Within r2SCAN+U, ClCo$_2$O$_4$P (No. 15) is found to have a number of 3p electrons per chlorine atom in filled states of 5.6 and a centre of gravity of the occupied Cl 3p states with respect to the top of the valence band of -2.72 eV.
Within r2SCAN+rVV10 shifted to the HSE06 gap, Cd$_2$Hg$_2$Se$_5$Zn (No. 119) is found to have a zero-frequency electronic refractive index of 2.84, an optical permittivity ε$_{opt}$ of 8.06, an index of refraction at 589 nm of 2.82, an optical birefringence (λ → ∞) of 0.042, a birefringence at 589 nm of 0.201 and an E$_{onset}$ (direct absorption, α = 1/μm) of 0.82 eV.
Within r2SCAN meta-GGA, Ga$_2$Ir$_5$Si (No. 55) is found to have a principal component of the electric field gradient at the gallium site of 6.24 ×10²¹ V/m², an electric field gradient asymmetry η at the gallium nucleus of 0.02, an abs(C$_Q$) for Ga of 25.8 MHz, a highest Ga NQR frequency of 12.9 MHz, a principal component of the electric field gradient at the silicon site of 2.88 ×10²¹ V/m² and an electric field gradient asymmetry η at the silicon nucleus of 0.52.
Within HSE06 hybrid DFT, AuBS2 (I-42d) is found to have a theoretical band gap of 2.5 eV.
Zr4TaZn5 (P4/mmm) was studied in r2SCAN meta-GGA, where its density of states at the Fermi level equals 0.26 per eV per atom.
FeMo6Se8 (P1) was studied in r2SCAN meta-GGA, where its n-type DOS effective mass equals 6.2 m0, its effective density of states in the conduction band at 300 K equals 3.9e+20 cm^-3, its separation between the lowest conduction band and the next one of the same spin equals 0.16 eV, its m$_h$* equals 2.3 m0, its hole DOS effective mass equals 3.3 m0 and its effective density of states in the valence band at 300 K equals 1.5e+20 cm^-3.
a hexagonal BaAg$_5$ (10-10) contact to cubic GaSb (110) was studied in r2SCAN+rVV10 with HSE06 band edges (remark: this method failed a lab check: a barrier's change between two metals on one substrate), where its n-type barrier height equals 0.58 eV and its p-type barrier height equals 0.03 eV.
Ca6Tl5Sn (Cmmm) was studied in r2SCAN meta-GGA, where its theoretical band gap equals 0.0 eV.
BaS$_4$Sc$_2$ (No. 63) (temp. 600 K) was studied in r2SCAN meta-GGA, where its median mean free path of heat-carrying phonons equals 8.0 nm, its thermal-conductivity-weighted median phonon group velocity equals 2.6 km s⁻¹ and its τ$_{median}$ of heat-conducting phonons equals 3.3 ps.
A15 Nb$_3$Te was studied in r2SCAN meta-GGA, where its highest lattice vibrational frequency equals 267 1/cm, its DOS-weighted average phonon frequency ω$_{av}$ equals 169 1/cm, its Debye temp. (from avg. phonon frequency) equals 324 K, its width of the largest phonon bandgap equals 0 1/cm, its ZPVE equals 31.4 meV/atom and its specific heat at constant volume at 298 K equals 0.232 J g⁻¹ K⁻¹.
CuMg2AlS4 (Pmn21) was studied in r2SCAN meta-GGA, where its optical dielectric constant calculated with r2SCAN equals 4.71.
Rb5PdAuO2 (P4/mmm) was studied in r2SCAN+rVV10, where its density of states at the Fermi level equals 0.43 per eV per atom.
NaCl-type CuO was studied in DFT (PBEsol), where its DOS within ~0.2 eV of E$_F$ equals 0.713 states/eV per atom, its average v$_F$ equals 4.757 10⁵ m/s, its VRH shear modulus G equals 40.98 GPa, its E$_{Hill}$ equals 115.4 GPa, its elastic stiffness coefficient c$_{11}$ equals 249.6 GPa and its elastic stiffness coefficient c$_{12}$ equals 187.0 GPa. Measurements on CuO (C2/c) find a shear modulus of 47 GPa (polycrystal, measured elastic data extrapolated to full density) and a Young's modulus of 125 GPa (polycrystal, measured elastic data extrapolated to full density).
Within r2SCAN meta-GGA, CaPd$_6$Pt$_6$ (No. 71) is found to have a volume of 17 Å³ per atom.
Within r2SCAN meta-GGA, O$_6$SnTi$_2$ (No. 162) is found to have a mean atoms-in-molecules (AIM) basin volume for Ti of 6.7 Å³, a mean atoms-in-molecules (AIM) basin volume for Sn of 10.1 Å³ and a mean atoms-in-molecules (AIM) basin volume for O of 12.2 Å³.
Within r2SCAN+rVV10 with HSE06 band edges, tetragonal PrOI (001) on a tetragonal BaTiO$_3$ (100) substrate (remark: 4f levels left out) is found to have a valence band step from BaTiO$_3$ to PrOI of -0.161 eV and a conduction band step from BaTiO$_3$ to PrOI of 0.876 eV.
Within HSE06 + SOC, p-type carriers in cubic perovskite F$_3$PbRb (No. 221) is found to have a Seebeck coefficient at 300 K and a carrier concentration of 1e+18 cm⁻³ of 350 μV/K, a Seebeck coefficient at 300 K and a carrier concentration of 1e+19 cm⁻³ of 166 μV/K and a Seebeck coefficient at 300 K and a carrier concentration of 1e+20 cm⁻³ of 48 μV/K.
La3Au2 (I4/mmm) was studied in r2SCAN meta-GGA, where its La 5d partial density of states at the Fermi level per eV per La atom equals 1.04, its La 4f partial density of states at the Fermi level per eV per La atom equals 0.12 and its Au 5d partial density of states at the Fermi level per eV per Au atom equals 0.096.
Within r2SCAN meta-GGA, Ca$_2$IrZn$_2$ (No. 12) is found to have a density of states at the Fermi level of 0.43 per eV per atom.
The (100) surface of GeSc$_2$Te$_4$ (No. 12) was studied in RPBE, where its adsorption energy of atomic carbon at the GGA-RPBE level equals 4.70 eV.
Within r2SCAN with HSE06 band edges, a Cl atom occupying a F lattice site (Cl$_{F}$) in sellaite (F$_2$Mg) (growth conditions giving the lowest defect formation energy) is found to have a defect formation energy at mid-gap of 1.31 eV.
The (100) surface of Cu$_2$GeSe$_3$ (No. 36) (thickness t = 17.5 Å) was studied in r2SCAN meta-GGA, where its surface ionisation energy equals 4.8 eV.
Within r2SCAN meta-GGA, Mg3PdAu2 (P4/mmm) is found to have a real permittivity ε′ at 633 nm of -22 and an ε$_2$ at 633 nm of 14.
Within r2SCAN+rVV10 with HSE06 band edges, cubic TiPtSn (110) on a monoclinic TiS$_3$ (001) substrate is found to have a valence band step from TiS$_3$ to TiPtSn of 0.19 eV and a conduction band step from TiS$_3$ to TiPtSn of 0.31 eV.